I-42d CuGaS2(103) on I-42d CuInS2(103); r2SCAN+rVV10; W$_{sep}$: 1.76 J m⁻²; closest approach of atoms across the junction: 2.30 Å; interfacial dipole step Δ$_{dip}$: -0.21 eV
As3 Ni4 Sr2 Zn1 [P$\bar{4}$m2, No. 115]; r2SCAN; product of resistivity and electron mean free path along the least favourable axis: 29.3 ×10⁻¹⁶ Ω m²
Pd3 Sr1 Y2 [P4/mmm, No. 123]; r2SCAN; mean atomic volume: 22.8 A^3/atom
La4YSb5 [I4/m]; r2SCAN+rVV10; orbital-resolved DOS at E$_{F}$ for La 5d (eV⁻¹ per La atom): 0.083; orbital-resolved DOS at E$_{F}$ for La 4f (eV⁻¹ per La atom): 0.021; orbital-resolved DOS at E$_{F}$ for Y 4d (eV⁻¹ per Y atom): 0.065; orbital-resolved DOS at E$_{F}$ for Sb 5s (eV⁻¹ per Sb atom): 0.00; orbital-resolved DOS at E$_{F}$ for Sb 5p (eV⁻¹ per Sb atom): 0.070
Mo2 Nb2 P7 Ta3 [P3m1, No. 156]; r2SCAN; electronic density of states near the Fermi level (within about 0.4 eV): 0.324 states/eV per atom
ZnIr2Te4 [Fd-3m]; HSE06; calculated band gap: 1.04 eV
Ba2 O9 V3 [P2$_{1}$, No. 4], at a temperature of 300 K; r2SCAN+U; phonon thermal conductivity: 0.86 W/mK; phonon thermal conductivity of the isotopically pure crystal: 0.86 W/mK; κ$_{L}$ at 100 nm grain size: 0.80 W/mK; thermal diffusivity due to phonons: 0.41 mm²/s; C$_{V}$ per unit volume: 2.09 MJ/(m³ K); anharmonic linewidth/frequency (heat-capacity-weighted, %): 5.2
ordered Hg$_{0.5}$Cd$_{0.25}$Zn$_{0.25}$Se$_{0.25}$S$_{0.75}$ [P2$_{1}$, No. 4]; HSE06; calculated E$_{g}$ (direct): 1.10 eV
GaHfTa2N2 [P63/mmc]; r2SCAN; product of resistivity and electron mean free path along the least favourable axis: 21.7 ×10⁻¹⁶ Ω m²
6H SiC (0001)B/monoclinic SrBiO$_{3}$ (011) heterojunction; r2SCAN+rVV10 with HSE06 band edges; valence-band edge of SiC above that of SrBiO$_{3}$: 0.65 eV; conduction-band edge of SiC above that of SrBiO$_{3}$: 2.47 eV
YHf2N3 [Immm]; r2SCAN; minimum Hf–N interatomic distance: 2.24 Å; minimum Y–N interatomic distance: 2.32 Å
Cs4Au2Cl [Fdd2]; r2SCAN; interstitial electron count per f.u.: 0.20
Cr3Si on AlGaSb2(001); r2SCAN with HSE06 band edges (remark: this method failed a lab check: a barrier's change between two contacts on one III–V crystal; this method failed a lab check: a barrier's change between two nitrides or other such compounds on Si or Ge); electron injection barrier: 0.106 eV; hole injection barrier: 0.742 eV
ordered Cd$_{0.2}$Mg$_{0.8}$S$_{0.8}$Se$_{0.2}$ [I$\bar{4}$m2, No. 119], ε$_{biax}$ = -4.5% in the (110) plane, all other strains zero; r2SCAN; energy relative to the unstrained structure: 40.33 meV per atom; mean in-plane stress σ$_{∥}$ (positive = tensile): -6.587 GPa
Ga2Te5 [I4/m], (101) surface, 5.1 Å film; PBEsol; calculated band gap: 1.18 eV [observed: Ga2Te5 (I4/m): smallest direct gap = 1.36 eV (film, optical absorption corrected for scattering)]
cubic CdSe (110) with an orthorhombic LaYO$_{3}$ (001) overlayer; r2SCAN+rVV10; W$_{sep}$: 1.13 J m⁻²; d$_{min}$ (film–substrate): 2.15 Å; interface dipole (ID): -1.29 eV
Al1 N1, Hf$_{\mathrm{Al}}$ defect; r2SCAN with HSE06 band edges (remark: further charges may be stable); no. of unpaired e⁻ (charge +1): 0.00; no. of unpaired e⁻ (charge 0): 1
CsY2TlTe4 [P-6m2]; MACE-MPA-0 (machine-learned potential); lowest zone-center optical phonon frequency (negative if imaginary): 26.07 cm⁻¹
ordered Hf$_{0.75}$Ti$_{0.25}$O$_{2}$ [I$\bar{4}$2m, No. 121], Hf$_{\mathrm{i}}$ defect; r2SCAN with HSE06 band edges (remark: further charges may be stable); relaxation energy for hole capture in charge state +3: 0.78 eV; avg. phonon energy (h⁺ capture at q = +3): 73 meV; lower limit on the Huang–Rhys factor for hole capture by a center of charge +3: 10.7; emission FWHM at 300 K for hole capture in charge state +3: 0.60 eV
Mg2InPN4 [Pmn21], Zn on In's site, in equilibrium with the phases into which the crystal would decompose; r2SCAN with HSE06 band edges (remark: further charges may be stable); formation energy (charge 0, Fermi level at VBM): 1.57 eV; formation energy (charge -1, Fermi level at VBM): 2.34 eV
Cr9 In7 S24 [Cm, No. 8]; r2SCAN; per-atom electron population of the occupied In(5s) states: 0.9; occupied In 5s band centre relative to the VBM: -6.72 eV; per-atom electron population of the occupied In(5p) states: 1.5; per-atom electron population of the occupied Cr(3d) states: 4.7; occupied Cr 3d band centre relative to the VBM: -2.24 eV; per-atom electron population of the occupied S(3p) states: 4.7
Ti6Ga2C [P4/mmm], +1% uniaxial strain along [001]; LDA; mean atomic volume: 14.4 A^3/atom
BaSiO3 [R-3m], C on O's site, site 9e at 0.5 0 0, in the growth that favours it most; r2SCAN with HSE06 band edges (remark: further charges may be stable); formation energy (charge 0, Fermi level at VBM): 3.08 eV; formation energy (charge -1, Fermi level at VBM): 5.98 eV; formation energy (charge -2, Fermi level at VBM): 9.49 eV
Mg4Rh3Ag [I4/mmm]; r2SCAN; orbital-resolved DOS at E$_{F}$ for Rh 4d (eV⁻¹ per Rh atom): 0.35; orbital-resolved DOS at E$_{F}$ for Ag 4d (eV⁻¹ per Ag atom): 0.019
Ga2 Mg8 Zn1 [Immm, No. 71]; r2SCAN; R(450 nm): 81 %; R(550 nm): 78 %; R(633 nm): 76 %; R(650 nm): 76 %
Cr4OF11 [P2]; r2SCAN+U; ΔE$_{hull}$: 30 meV per atom; mass density: 3.93 g/cm^3
Au1 Cs2 F6 K1 [Fm$\bar{3}$m, No. 225]; MACE-MPA-0 (machine-learned potential); mean atomic volume: 21.4 A^3/atom
SrCo2(PO4)2 [P-1], neutral O vacancy, site 2i at 0.07 0.23 0.48, O-rich; r2SCAN+U; total moment difference (final − initial): 0.0 μB
P3 Ti5 [Pnma, No. 62]; r2SCAN; mass density: 4.70 g/cm^3 [observed: P3 Ti5 (P63/mcm): density = 4.69 g/cm³ (crystal or theoretical maximum density)]
Zn2Sn2SbAs3 [C2], (100) surface, ending in half a plane of SbAs over ZnSn; r2SCAN+rVV10; average surface energy of the two slab faces: 0.76 J m⁻²; isotropic part of the mean tensile surface stress: 1.1 N/m
Pt1 Se6 Sn2 [P$\bar{3}$1m, No. 162], ε$_{biax}$ = +1.5% in the (0001) plane, all other strains zero; LDA; lowest zone-center optical phonon frequency (negative if imaginary): 52.87 cm⁻¹
BiHfSe [P3m1]; r2SCAN+rVV10; C$_{11}$: 89.2 GPa; C$_{12}$: 27.3 GPa; C$_{13}$: 10.6 GPa; C$_{33}$: 46.6 GPa; C$_{44}$: 12.4 GPa; C$_{14}$: -5.1 GPa